{"formula": "cubic TaRu₃", "sg": "#221", "xc": "PET-OMAD-S (machine-learned potential)", "modulus of rigidity (Hill average) [GPa]": 124.0, "modulus of elasticity (Hill average) [GPa]": 325.7, "elastic stiffness constant C11 [GPa]": 399.2, "elastic stiffness constant C12 [GPa]": 235.7, "elastic stiffness constant C44 [GPa]": 164.0, "isotropic Poisson ratio (VRH)": 0.313}
{"formula": "α-titanium", "case": "-1.6% biaxial strain parallel to (0001)", "xc": "r2SCAN", "calculated VBM–CBM gap [eV]": 0.00, "measured": "unstrained Ti (P63/mmc): band gap 0 eV (a metal, no gap)"}
{"formula": "monoclinic Ge₂COS", "sg": "#9", "case": "-1.5% biaxial strain parallel to (001)", "xc": "PBEsol", "average electron effective mass [m₀]": 0.37}
{"formula": "rocksalt table salt", "case": "pressurized to 4 GPa", "xc": "PBEsol", "average electron effective mass [m₀]": 0.38}
{"formula": "trigonal MoAlSi", "sg": "#153", "xc": "PBEsol, at 300 K with vibrations", "mean atomic volume at T = 300 K from the PBEsol functional with lattice vibrations [Å3/atom]": 14.18}
{"formula": "rhombohedral digallium triselenide (Ga₂Se₃)", "sg": "#160", "xc": "r2SCAN+rVV10", "average electron effective mass [m₀]": 0.34}
{"formula": "B1 thallous chloride", "xc": "PET-OMAD-S (machine-learned potential)", "modulus of rigidity (Hill average) [GPa]": 6.09, "modulus of elasticity (Hill average) [GPa]": 16.77, "elastic stiffness constant C11 [GPa]": 49.89, "elastic stiffness constant C12 [GPa]": 9.02, "elastic stiffness constant C44 [GPa]": 1.85, "isotropic Poisson ratio (VRH)": 0.377, "measured": "TlCl (CsCl type, Pm-3m): shear modulus 9.24 GPa (300 K, Hill average from single-crystal constants, ultrasonic pulse), Poisson's ratio 0.33 (300 K, Hill average from single-crystal constants, ultrasonic pulse); TlCl (Pm-3m): Young's modulus 25 GPa"}
{"formula": "monoclinic sodium stannite (Na₂SnO₂)", "sg": "#15", "xc": "r2SCAN+rVV10", "density [g/cm^3]": 4.07, "energy relative to the most stable decomposition products [meV per atom]": 20, "atomisation energy per atom [eV atom⁻¹]": 3.91}
{"formula": "orthorhombic Li₂BeSiS₄", "sg": "#31", "xc": "time-dependent r2SCAN", "main EELS peak energy (TDDFT) [eV]": 19.2}
{"formula": "hexagonal Ru₂Si", "sg": "#189", "xc": "PBEsol", "elastic stiffness constant C33 [GPa]": 408.2, "elastic stiffness constant C44 [GPa]": 155.4, "isotropic Poisson ratio (VRH)": 0.322, "longitudinal sound velocity v_l (polycrystalline) [km s⁻¹]": 6.598, "v_t (polycrystal) [km s⁻¹]": 3.381, "θ_D^el [K]": 476.5}
{"formula": "inverse perovskite barium lithium hydride", "xc": "G0W0@r2SCAN (with r2SCAN's spin-orbit coupling added)", "calculated spin-orbit-corrected G0W0 minimum direct gap [eV]": 4.64, "lowest direct bandgap relative to the fundamental bandgap (one-shot GW with spin-orbit interaction) [eV]": 0.36}
{"formula": "FeRu3Sn2", "sg": "P-3m1", "xc": "PBE", "formation energy per atom [eV atom⁻¹]": -0.01}
{"formula": "zincblende Ge₀.₅Si₀.₅", "xc": "r2SCAN+rVV10", "static dielectric constant κ": 12.9}
{"formula": "LuCl3", "sg": "P63/mmc", "xc": "HSE06", "calculated VBM–CBM gap [eV]": 4.80}
{"formula": "hexagonal NaCu₂Mo₂Cl₉", "sg": "#174", "xc": "r2SCAN", "magnetization M [μB per atom]": 0.00}
{"formula": "monoclinic lead monoxide (PbO)", "sg": "#15", "xc": "r2SCAN+rVV10", "formation energy per atom [eV atom⁻¹]": -1.25, "measured": "PbO (red, II, P4/nmm): formation enthalpy -52.4 kcal/mol"}
{"formula": "V2Re2OsSi", "sg": "Cmmm", "xc": "r2SCAN", "average volume per atom [Å3/atom]": 13.4}
{"formula": "β-tin(IV) nitride (0001)", "case": "slab thickness = 3.4 Å", "xc": "PBEsol", "CBM depth below vacuum [eV]": 4.91}
{"formula": "tetragonal vanadium diantimonide (VSb₂)", "sg": "#140", "case": "cell parameters taken from TiSb₂", "xc": "PBEsol", "direction-averaged resistivity scaling figure of merit (ρ_0λ) [10⁻¹⁶ Ω m²]": 15.54, "basal-plane resistivity scaling figure of merit (ρ_0λ) [10⁻¹⁶ Ω m²]": 17.96, "out-of-plane (c-axis) ρλ product [10⁻¹⁶ Ω m²]": 12.24}
{"formula": "zinc-blende GaP", "sg": "F-43m", "case": "-0.8% biaxial strain in the (001) plane", "xc": "AM05", "average volume per atom [Å3/atom]": 19.9, "measured": "unstrained GaP (F-43m): volume 20.24 Å³/atom (diffraction)"}
{"formula": "CuAu-I ordered In₀.₅Ga₀.₅As", "sg": "#115", "case": "Ge substituting for As (GeAs), substituted fraction x = 1/16", "xc": "rSCAN", "remark": "doubtful: it includes the strain energy of another functional's geometry", "ΔE_sub [eV]": 1.37}
{"formula": "orthorhombic chromium oxide bromide (CrOBr)", "sg": "#59", "xc": "r2SCAN", "density [g/cm^3]": 4.53, "energy relative to the most stable decomposition products [meV per atom]": 56, "atomisation energy per atom [eV atom⁻¹]": 4.33}
{"formula": "tetragonal SrRh₂P₂", "sg": "#139", "xc": "r2SCAN", "charge-current spin polarization P_j (majority spin positive) [%]": 0.0, "ω_p,min over all directions [eV]": 3.85, "maximum directional plasma frequency ω_p,max [eV]": 4.52, "resistivity–mean free path product [10⁻¹⁶ Ω m²]": 13.8, "best-axis ρλ product [10⁻¹⁶ Ω m²]": 12.4, "ρλ along the worst axis [10⁻¹⁶ Ω m²]": 18.0}
{"formula": "orthorhombic caesium tungstate (Cs₂WO₄)", "sg": "#62", "xc": "HSE06", "magnetization M [μB per atom]": 0.00}
{"formula": "delafossite copper(I) aluminate", "sg": "#166", "xc": "PBEsol", "average electron effective mass [m₀]": 0.68}
{"formula": "hexagonal ordered TiSb₀.₅P₀.₅", "sg": "#194", "xc": "r2SCAN", "hyperbolic bandwidth [eV]": 0.00, "CIELAB chroma C*_ab": 7, "color coordinate L*": 72, "redness (a*)": 4, "yellowness (b*)": -6, "smallest principal value of ħω_p [eV]": 2.31}
{"formula": "rhombohedral Na₂LiDyCl₆", "sg": "#146", "xc": "r2SCAN", "average volume per atom [Å3/atom]": 24.3}
{"formula": "triclinic Cs₃MnO₂(SeO₃)", "sg": "#2", "xc": "r2SCAN+U", "maximum local magnetic moment [μ_B]": 3.14, "saturation magnetization [T]": 0.00, "lowest energy among non-FM spin configurations, referenced to FM [meV per magnetic atom]": -62}
{"formula": "PbHgF4", "sg": "I41/amd", "xc": "HSE06", "calculated minimum direct band gap [eV]": 4.06}
{"formula": "CaPbHfTiO6", "sg": "Pm", "case": "at 6 GPa", "xc": "optB88-vdW", "calculated VBM–CBM gap [eV]": 2.29}
{"formula": "rhombohedral SrSn₄As₅", "sg": "#166", "xc": "r2SCAN", "formation energy per atom [eV atom⁻¹]": -0.30}
{"formula": "trigonal MgCo₂O₃", "sg": "#164", "xc": "r2SCAN+U", "density [g/cm^3]": 5.49, "energy relative to the most stable decomposition products [meV per atom]": 5}